First-principles data

Q: What does r2SCAN give for C$_{5}$H$_{11}$KO$_{8}$S (P2$_{1}$) (remark: signs depend on the cell's orientation)?
A: The SHG tensor component d$_{16}$ is -0.38 pm/V, the SHG tensor component d$_{22}$ is 0.15 pm/V, the SHG tensor component d$_{14}$ is 0.08 pm/V and the SHG tensor component d$_{23}$ is 0.03 pm/V.

Task: estimate the r²SCAN shifted to the HSE06 gap result for Ge$_{2}$Ta$_{2}$O$_{7}$ (Cmc2$_{1}$).
Answer: long-wavelength index of refraction 2.25, electronic part of the relative permittivity (ε$_{el}$) 5.04, refractive index n (λ = 589 nm) 2.33, long-wavelength birefringence 0.038, birefringence Δn at 589 nm 0.044 and Abbe number V$_{d}$ 21

Task: estimate the PET-OMat-S (machine-learned potential) result for Mo substituting for V (site 2 of 2) in V2Ir3Pt3 (P-6m2) (1 in 6).
Answer: energy of substitution 0.7 eV

Q: What does r2SCAN give for La$_{8}$Ge$_{5}$P (I$\bar{4}$)?
A: The average Bader charge of La is 1.39 e, the average Bader charge of Ge is -1.87 e and the average Bader charge of P is -1.82 e.

Q: What does r²SCAN+rVV10 give for Pr6CoBr10 (P-1)?
A: The bulk modulus divided by modulus of rigidity is 1.87, the longitudinal wave speed c$_{L}$ is 2.56 km/s, the S-wave velocity V$_{S}$ is 1.43 km/s, the mean acoustic wave velocity is 1.59 km/s, the characteristic Debye temperature Θ is 146 K and the theoretical minimum κ$_{L}$ is 0.29 W/(m K).

Task: estimate the r²SCAN + spin-orbit coupling result for Zr2N2Se (P-3m1).
Answer: spin-orbit-induced spin splitting in the valence band 0.00 meV, valence-band spin-splitting coefficient α 0.00 eV Å, conduction band spin-splitting energy 0.00 meV and coefficient α of the linear-in-k spin splitting in the conduction band 0.00 eV Å

Q: What does r²SCAN+rVV10 give for Sr$_{3}$HgBr$_{8}$ (strontium mercury bromide) (R$\bar{3}$m)?
A: The in-plane (ab) electron effective mass is 0.43 m₀ and the effective electron mass in the c direction is 0.53 m₀.

Task: estimate the r²SCAN+rVV10 result for C$_{15}$H$_{6}$F$_{4}$Hg$_{2}$N$_{2}$O (P2$_{1}$).
Answer: average Bader volume of Hg 25.0 Å³, average Bader volume of C 10.0 Å³, average Bader volume of O 19.1 Å³, average Bader volume of N 20.5 Å³, average Bader volume of H 6.6 Å³ and average Bader volume of F 15.3 Å³

Task: estimate the PET-OMat-S (machine-learned potential) result for ordered Ba$_{0.5}$Ca$_{0.5}$Mo$_{2}$O$_{4}$ (Amm2) (remark: doubtful: it relaxed to a cell whose proportions differ from the given one's by over 8%).
Answer: Hill shear modulus 62.32 GPa, VRH Young's modulus 161.7 GPa, highest Γ-point phonon frequency of the simulation cell 590.8 cm⁻¹, E$_{mix}$ (ref. CaMo$_{2}$O$_{4}$ and BaMo$_{2}$O$_{4}$, both Cmcm) 6.723 meV atom⁻¹, ν$_{VRH}$ 0.297 and longitudinal wave velocity of the polycrystalline aggregate 5.976 km/s

Task: estimate the r2SCAN result for Ta2VPtN (P4/mmm).
Answer: modulus of the V atomic spin moment with SO coupling 1.28 μB

Task: estimate the r2SCAN result for Hf$_{2}$Si (hafnium silicide) (P$\bar{6}$2m).
Answer: density of states at the Fermi level with spin-orbit coupling 0.35 per eV per atom and binding energy per atom relative to free atoms (SOC included) 6.28 eV per atom

Task: estimate the HSE06 result for TaON (Pmn2$_{1}$).
Answer: theoretical minimum direct energy gap 2.44 eV
In experiments on TaON (C2/m), the smallest direct gap is 2.59 eV (powder, optical).

Task: estimate the r²SCAN+rVV10 result for CePuH$_{2}$I$_{4}$ (P$\bar{6}$m2).
Answer: density of states effective mass for electrons 6.3 m₀, 300 K effective density of conduction-band states N$_{C}$ 3.9e+20 cm^-3, energy separation to the next conduction band of the same spin 0.11 eV, effective hole mass for density of states calculations 14 m₀, effective density of states in the valence band at 300 K 1.3e+21 cm^-3 and ΔE to next VB (same spin) 0.39 eV

Task: estimate the r2SCAN result for Sc$_{5}$Si$_{3}$ (scandium silicide) (P6$_{3}$/mcm) (T = 600 K).
Answer: median phonon mean free path for heat conduction 20 nm, median phonon group velocity (heat-carrying modes) 4.4 km/s and median relaxation time τ of the heat carriers 3.9 ps

Q: What does r²SCAN+U give for Ra$_{2}$FeNpO$_{6}$ (radium iron neptunium oxide) (I4/mmm)?
A: The on-site magnetic moment m_Fe is 3.38 μB and the on-site magnetic moment m_Np is 1.15 μB.

Task: estimate the PBEsol result for Pt substituting for Fe (Pt$_\text{Fe}$) in rhombohedral BiFeO$_{3}$ (on 1 of 8 sublattice sites).
Answer: cell spin magnetic moment 4 μB and largest atomic spin magnetic moment 3.532 μB